First-principles data

Re (101̄1) on cubic ZnS (110) by r2SCAN+rVV10 (remark: this method failed a lab check: work of separation) => work of separation 2.35 J/m²
monoclinic Co₄ZnO₈ (C2/m) by r2SCAN+U => distance to the next valence band of its spin 0.17 eV
triclinic Cu₂SrSiS₃Se (P1), +1.6% biaxial strain in the (001) plane by r2SCAN meta-GGA (remark: without LO-TO splitting) => top optical phonon 503 cm-1
rhombohedral CaGeB₂O₆ (R3̄), oxygen vacancy (V_O) by r2SCAN with HSE06 band edges => unpaired electrons (charge +2) 0.00, unpaired electrons (charge 0) 0.00, unpaired electrons (charge -1) 1, unpaired electrons (charge -2) 0.00
trigonal ZnMg₂O₃ (P3̄m1) by r2SCAN meta-GGA => field gradient Vzz (Mg) 0.116 ×10²¹ V/m², field gradient's asymmetry (Mg) 0.00, quadrupole coupling size (Mg) 0.558 MHz, highest NQR line (Mg) 0.167 MHz, field gradient Vzz (Zn) -0.49 ×10²¹ V/m², field gradient's asymmetry (Zn) 0.00
ThTe2I2 (C2/m) by r2SCAN+rVV10 => field gradient Vzz (Th) -2.83 ×10²¹ V/m², field gradient's asymmetry (Th) 0.47, quadrupole coupling size (Th) 213 MHz, highest NQR line (Th) 61.3 MHz, field gradient Vzz (I) -15.8 ×10²¹ V/m², field gradient's asymmetry (I) 0.86
rhombohedral AuPt₂PdBa₆ (R3) by r2SCAN meta-GGA => electrons per atom (filled shells, Ba 5p) 6.0, band centre from the Fermi level (filled shells, Ba 5p) -14.08 eV, electrons per atom (filled shells, Pd 4d) 9.7, band centre from the Fermi level (filled shells, Pd 4d) -2.68 eV, electrons per atom (filled shells, Pt 5d) 9.5, band centre from the Fermi level (filled shells, Pt 5d) -2.74 eV
MgIrGe2 (Cmcm) by r2SCAN meta-GGA => elastic constant (C11) 178 GPa, elastic constant (C12) 84.8 GPa, elastic constant (C13) 106 GPa, elastic constant (C22) 226 GPa, elastic constant (C23) 67.1 GPa, elastic constant (C33) 207 GPa
hexagonal AlNiLa (P6̄2m), +0.8% biaxial strain in the (0001) plane by r2SCAN meta-GGA => volume 20.2 Å³/atom
hexagonal Sn₂Al₃AgCa₃ (P6̄2m) by r2SCAN meta-GGA => elastic constant (C11) 101 GPa, elastic constant (C12) 35.6 GPa, elastic constant (C13) 27.6 GPa, elastic constant (C33) 120 GPa, elastic constant (C44) 51.0 GPa
lanthanum zirconium oxide pyrochlore by r2SCAN meta-GGA => volume 14.4 Å³/atom; vs experimental value: volume 14.35 Å³/atom (diffraction)
trigonal Ag₂CaSrSb₂ (P3̄m1) by r2SCAN+rVV10 => field gradient Vzz (Sr) 0.35 ×10²¹ V/m², field gradient's asymmetry (Sr) 0.00, quadrupole coupling size (Sr) 2.61 MHz, highest NQR line (Sr) 0.434 MHz, field gradient Vzz (Ca) 0.22 ×10²¹ V/m², field gradient's asymmetry (Ca) 0.00
orthorhombic Ca₃Sr₅ (Cmmm) by r2SCAN meta-GGA => energy of formation 0.02 eV/atom
tetragonal AlCd₂AgTe₄ (I4̄), temperature: 300 by r2SCAN meta-GGA => lattice thermal conductivity along c at 300 K by the Boltzmann equation in r2SCAN 2.01 W/(m K)
Fm-3m TaC(100) on Fm-3m Cs2TeBr6(100) by r2SCAN+rVV10 with HSE06 band edges (remark: this method failed a lab check: a barrier's change between two metals on one substrate) => electron barrier 0.84 eV, hole barrier 1.59 eV
tetragonal Y₂WO₆ (yttrium oxytungstate) (P4₂/mnm), at 300 K by r2SCAN meta-GGA => lattice thermal conductivity 7.2 W/(m K), isotopically pure lattice thermal conductivity 7.3 W/(m K), lattice thermal conductivity in 100 nm grains 5.2 W/(m K), lattice thermal diffusivity 3.0 mm²/s, isochoric heat capacity 2.38 MJ/(m³ K), heat capacity weighted anharmonic linewidth percent of frequency 2.7
MgAu4Zn2Al (R-3m) by r2SCAN meta-GGA => energy of formation -0.35 eV/atom
orthorhombic ZnAuCu₂ (Pmm2) by r2SCAN meta-GGA => permittivity at 633 nm (ε1) -15, permittivity at 633 nm (ε2) 4.1
orthorhombic Co₂FeY₂ (Cmce) by r2SCAN meta-GGA => theoretical band gap 0.00 eV
Na3TaSeS3 (R3c) by r2SCAN+rVV10 => static permittivity 9.1
tetragonal BeB₂O₄ (I4̄2d), (101) surface plane by r2SCAN meta-GGA => surface ionization energy 7.61 eV
K2CrO4 (Pnma) by B3LYP => energy of formation -2.07 eV/atom; vs experimental value: formation enthalpy -2.048 eV/atom (orthorhombic, 298 K)
RbKCdBr4 (P21/m) by r2SCAN+rVV10 => hole mass (along b) 0.42 m_e, hole mass (at 12° from the normal to the bc plane) 16 m_e, hole mass (at 12° from c) 28 m_e
Nb5B6 (Cmmm) by r2SCAN meta-GGA => energy of formation -0.84 eV/atom
orthorhombic Mg₂SnO₄ (magnesium orthostannate) (Pbam), at 600 K by r2SCAN meta-GGA => lattice thermal conductivity within one 100 nm grain (a) 3.5 W/(m K), lattice thermal conductivity within one 100 nm grain (b) 3.1 W/(m K), lattice thermal conductivity within one 100 nm grain (c) 5.8 W/(m K)
hexagonal Mo₂TaS₆ (P6₃/mcm) by r2SCAN meta-GGA => energy of formation -1.04 eV/atom
chalcopyrite CuGaS2 (I-42d), electrons by PBEsol on HSE06 bands => density of states mass of all valleys at 300 K 0.20 m_e, effective density of states at 300 K 0.22 ×10¹⁹ per cm³, modelled Seebeck coefficient at 1e18 per cm3 at 300 K -240 μV/K, modelled highest power factor at 300 K 8.9 μW/(cm K²), electronic permittivity 6.80, static permittivity 9.2
monoclinic KRbGeSe₂S (C2/m) by r2SCAN+rVV10 => energy of formation -1.05 eV/atom
NaGaSTe (Cc) by GGA-PBEsol => mean distance from the Na site to its 4 nearest neighbours 2.970 Å
triclinic LaB₂O₄Cl (P1̄) by r2SCAN meta-GGA => strongest infrared line 1387 cm-1, strongest infrared line's intensity 2294 km/mol, total infrared intensity 7289 km/mol, highest polar longitudinal frequency 1565 cm-1
monoclinic Sn₃Ag₈ (C2/m) by r2SCAN meta-GGA => mean Bader charge (Ag) -0.09 e, mean Bader charge (Sn) 0.23 e
a-Hf₀.₅₉Nb₀.₂₃Al₀.₁₈O₂.₀₂ by r2SCAN+rVV10 (remark: a learned potential made the glass) => harmonic heat capacity (100 K) 0.133 J/(g K), harmonic heat capacity (150 K) 0.204 J/(g K), harmonic heat capacity (200 K) 0.261 J/(g K), harmonic heat capacity (250 K) 0.305 J/(g K), harmonic heat capacity (300 K) 0.338 J/(g K), harmonic heat capacity (400 K) 0.381 J/(g K)